Calculated properties

compound & symmetry & system & theory & volume [Å^3/atom] & experiment \\
\hline
NiAs-type NiBi & - & - & DFT-PBE & 19.9 & - \\
PdF$_{2}$ & P$\bar{1}$, triclinic & - & DFT-r2SCAN & 15.3 & PdF2 (P42/mnm): volume 13.87 Å³/atom (diffraction) \\
B2 RuSi & - & - & DFT-PBEsol & 12.3 & - \\
Cs$_{2}$BaCdSb$_{2}$ & Pmc2$_{1}$, orthorhombic & - & r2SCAN+rVV10 & 39.0 & - \\
Hf$_{2}$Zr$_{3}$MoN$_{6}$ & Cm, monoclinic & - & DFT-PBE & 11.6 & - \\
stannite Cu$_{2}$MnSnSe$_{4}$ & - & - & PET-OMat-S (machine-learned potential) & 24.2 & - \\
EuB2O3F2 & P63cm & - & r2SCAN+rVV10 & 9.7 & - \\
anti-La2O3-type Mg$_{3}$Sb$_{2}$ & - & -1.5% biaxial strain in the (0001) plane & DFT-r2SCAN & 25.6 & unstrained Mg3Sb2 (P-3m1): volume 26.18 Å³/atom (diffraction) \\
GaBP$_{2}$ & P3m1, trigonal & +1% biaxial strain in the (0001) plane & DFT-PBEsol & 15.8 & - \\
MoTiC$_{2}$ & R$\bar{3}$m, rhombohedral & - & optB88-vdW & 10.2 & - \\
Cd$_{3}$O$_{2}$S & Cmcm, orthorhombic & - & DFT-HSE06 & 18.1 & - \\
Cs2TlBiSb2 & R3m & - & r2SCAN+rVV10 & 38.7 & - \\
ScGaAl$_{2}$N$_{4}$ & P4mm, tetragonal & - & MS2 & 9.5 & - \\
Ti$_{2}$O$_{3}$(SO$_{4}$) & P6$_{2}$22, hexagonal & - & DFT-HSE06 & 13.7 & - \\
3C-SiC & F$\bar{4}$3m, cubic & - & DFT-PBEsol & 10.3 & volume 10.35 Å³/atom (diffraction) \\
ZrNiGe half-Heusler & - & - & DFT-PBEsol & 16.4 & - \\